Computed values

hexagonal Rh3LaB2 [P6/mmm, No. 191], spin-orbit: if heavy by r²SCAN with the coupling to phonons => linear specific heat coefficient γ_el (r2SCAN, incl. any SOC correction) 12.67 mJ/(mol K²) [experiment: Sommerfeld coefficient = 11.82 mJ/(mol K²) (from the heat capacity, on a polycrystal)]
monoclinic molybdenum monoboride (MoB) [P21/m, No. 11], spin-orbit: if heavy by r²SCAN with the coupling to phonons => linear specific heat coefficient γ_el (r2SCAN, incl. any SOC correction) 5.03 mJ/(mol K²) [experiment: MoB (phase not stated): Sommerfeld coefficient = 2.32 mJ/(mol K²)]
1T-iridium ditelluride by Eliashberg theory (on r²SCAN's linear response, with PBEsol's spin-orbit correction) => linear specific heat coefficient γ_el (r2SCAN, incl. any SOC correction) 8.21 mJ/(mol K²), superconducting transition temperature from anisotropic Eliashberg theory in r2SCAN, including any correction for spin-orbit coupling 4.3 K, electron-phonon coupling constant 0.81, T_c from the isotropic Eliashberg equations using r2SCAN with any SOC correction applied 4.2 K, relative spread of the superconducting gap over the Fermi surface (r2SCAN, with any SOC correction) 25 %, clean-limit London penetration depth (r2SCAN, with any spin-orbit correction) 63 nm [experiment: IrTe2 (C2/m): Sommerfeld coefficient = 1.8 mJ/(mol K²) (at low temperatures, from the heat capacity, on a polycrystal)]
orthorhombic dimolybdenum carbide by r²SCAN with the coupling to phonons => linear specific heat coefficient γ_el (r2SCAN, incl. any SOC correction) 6.40 mJ/(mol K²) [experiment: Sommerfeld coefficient = 6.81 mJ/(mol K²) (α-Mo2C, orthorhombic, carbon ordered)]
tetragonal Cu2Ti3 [I4/mmm, No. 139] by r²SCAN with the coupling to phonons => linear specific heat coefficient γ_el (r2SCAN, incl. any SOC correction) 44.55 mJ/(mol K²) [experiment: Cu0.4Ti0.6 (alloy, amorphous): Sommerfeld coefficient = 4.79 mJ/(mol K²) (melt-spun ribbon, pulse calorimetry)]
tetragonal Rh2CaP2 [I4/mmm, No. 139], spin-orbit: if heavy by r²SCAN with the coupling to phonons => linear specific heat coefficient γ_el (r2SCAN, incl. any SOC correction) 11.21 mJ/(mol K²) [experiment: Sommerfeld coefficient = 10.7 mJ/(mol K²) (by heat capacity, on single crystals)]
C40 tantalum disilicide [P6422, No. 181] by Eliashberg theory (on r²SCAN's linear response, with PBEsol's spin-orbit correction) => linear specific heat coefficient γ_el (r2SCAN, incl. any SOC correction) 3.15 mJ/(mol K²), superconducting transition temperature from anisotropic Eliashberg theory in r2SCAN, including any correction for spin-orbit coupling 0.5 K, electron-phonon coupling constant 0.40, T_c (isotropic Migdal–Eliashberg) 0.4 K, clean-limit London penetration depth (r2SCAN, with any spin-orbit correction) 64 nm, ξ_0 (clean limit, r2SCAN + any SOC correction) 1100 nm [experiment: Sommerfeld coefficient = 3.21 mJ/(mol K²) (low-temperature specific heat), superconducting temperature = 0.353 K]
hexagonal scandium monosulfide (ScS) [P63/mmc, No. 194], spin-orbit: if heavy by r²SCAN with the coupling to phonons => linear specific heat coefficient γ_el (r2SCAN, incl. any SOC correction) 3.44 mJ/(mol K²) [experiment: ScS (Fm-3m): Sommerfeld coefficient = 5.16 mJ/(mol K²) (below 9 K, from the specific heat, on a polycrystal)]
Ti3AlC2 [P63/mmc] by r²SCAN with the coupling to phonons => linear specific heat coefficient γ_el (r2SCAN, incl. any SOC correction) 5.14 mJ/(mol K²) [experiment: Sommerfeld coefficient = 4.5 mJ/(mol K²) (MAX phase, low-temperature heat capacity)]
NiAs-type palladium monotelluride by Eliashberg theory (on r²SCAN's linear response, with PBEsol's spin-orbit correction) => linear specific heat coefficient γ_el (r2SCAN, incl. any SOC correction) 6.13 mJ/(mol K²), superconducting transition temperature from anisotropic Eliashberg theory in r2SCAN, including any correction for spin-orbit coupling 4.3 K, electron-phonon coupling constant 0.81, T_c (isotropic Migdal–Eliashberg) 4.1 K, relative spread of the superconducting gap over the Fermi surface (r2SCAN, with any SOC correction) 35 %, clean-limit London penetration depth (r2SCAN, with any spin-orbit correction) 50 nm [experiment: Sommerfeld coefficient = 6.3 mJ/(mol K²) (below 10 K, from the heat capacity, on a polycrystal), electron–phonon coupling constant = 0.7 (polycrystal, by McMillan's formula, McMillan formula from Tc and a Debye temperature of 200 K), superconducting temperature = 3.85 K (B8_1)]